Calculated properties

compound, symmetry, functional, C_v(50 K) [J/(mol K)], C_v(100 K) [J/(mol K)], C_v(200 K) [J/(mol K)], C_v(298 K) [J/(mol K)], C_v(600 K) [J/(mol K)], C_v(1000 K) [J/(mol K)], experimental value
Ca3PSb, #62, r2SCAN+rVV10, 41.5, 80.5, 109.5, 117.0, 123.0, 124.0, -
CdTe2Zn, #156, r2SCAN+rVV10, 48.0, 78.4, 93.6, 96.8, 99.2, 99.6, -
B2Co3O6, #18, r2SCAN+U, 20, 70, 142, 183, 238, 258, -
Se4SnZn2, #82, r2SCAN+rVV10, 63.7, 119.7, 156.8, 165.9, 172.2, 173.6, -
Cr3Si-type Nb3Si, -, r2SCAN, 24.4, 61.2, 86.8, 93.6, 98.0, 99.2, -
B4MoTb, #55, r2SCAN, 10.2, 31.2, 69.6, 97.8, 132.0, 142.8, -
AlBBaF2O3, #190, r2SCAN, 28.0, 62.4, 109.6, 137.6, 175.2, 188.8, -
B6Fe21Mn2, #225, r2SCAN, 87, 296, 519, 609, 690, 710, -
F16Ga2Sr5, #68, r2SCAN, 110, 267, 435, 499, 552, 566, -
Ba2NbO6Rh, #225, r2SCAN, 33, 90, 164, 200, 234, 244, -
Ba2MgSe3, Pnma, r2SCAN+rVV10, 66.0, 111.0, 136.8, 143.4, 148.2, 148.8, -
CrMg2O8V3, #148, r2SCAN+U, 15, 69, 186, 253, 321, 339, -
MgSe2Sn, #166, r2SCAN, 46.8, 77.6, 93.2, 96.8, 98.8, 99.6, -
Mg2O8Rh3, #12, r2SCAN, 23, 78, 183, 242, 299, 315, -
Na3SbO4, P2/c, r2SCAN, 21.6, 65.6, 128.8, 159.2, 188.0, 195.2, -
TaNbO2N2, C2/m, r2SCAN, 15.6, 46.2, 88.2, 111.0, 136.8, 144.6, -
orthorhombic perovskite O3SrZr, #62, r2SCAN, 19.0, 49.0, 85.5, 102.0, 118.0, 122.0, "heat capacity = 103.4 J/(mol K) (powder, 298.15 K, drop calorimetry)"
AmIO, #129, r2SCAN+rVV10, 30.9, 47.7, 62.7, 68.4, 73.2, 74.1, -
CrCu2Te4, #121, r2SCAN+rVV10, 79.1, 127.4, 158.9, 167.3, 172.9, 173.6, -
CaIn2SnTe4, #10, r2SCAN+rVV10, 123.2, 172.0, 192.0, 196.0, 198.4, 199.2, -
C6CoErN6, #194, r2SCAN, 52, 112, 195, 238, 288, 315, -
CaI8Na3Tl3, #166, r2SCAN+rVV10, 252, 330, 362, 369, 372, 374, -
GaSe2, #1, r2SCAN+rVV10, 27.0, 49.8, 66.3, 70.8, 73.8, 74.4, -
Cr3SSe3, #8, r2SCAN, 38.5, 100.8, 149.1, 162.4, 171.5, 173.6, -
Cl2Eu2O3Si, #87, r2SCAN, 51.2, 97.6, 140.0, 160.0, 184.8, 193.6, -
Cd2ClP3, #15, r2SCAN, 48.6, 84.0, 120.0, 133.8, 145.2, 148.2, -
orthorhombic perovskite F3MnNa, -, r2SCAN+U, 24.5, 61.0, 98.5, 111.0, 121.0, 123.5, -
MnNaO6Si2, #15, r2SCAN+U, 15, 58, 126, 166, 219, 237, -
InI, Cmcm, r2SCAN+rVV10, 39.8, 47.0, 49.2, 49.6, 49.8, 49.8, heat capacity = 12.394 cal/(mol K) (298 K)
Ca2CuP3Zn2, #194, r2SCAN, 43.2, 110.4, 166.4, 183.2, 195.2, 197.6, -
CSnY3, #221, r2SCAN, 39.5, 76.0, 103.5, 113.5, 121.5, 123.5, -
Al3CTa3, #227, r2SCAN, 30.8, 75.6, 123.9, 145.6, 165.9, 171.5, -